Measurements on NaTa3N5 (Cmcm, Z = 4, diffraction) yield a cell volume V of 421 Å³.

Measurements on YAlGe (Cmcm, Z = 4, diffraction) yield a cell volume V of 244 Å³.

Measurements on Co3In2S2 (R-3m, hexagonal axes, Z = 3, 295 K, powder neutron diffraction) yield a cell volume V of 335 Å³.

Measurements on Tl2CoF4 (K2NiF4 type, I4/mmm, 14 atoms per cell) yield a cell volume V of 238 Å³.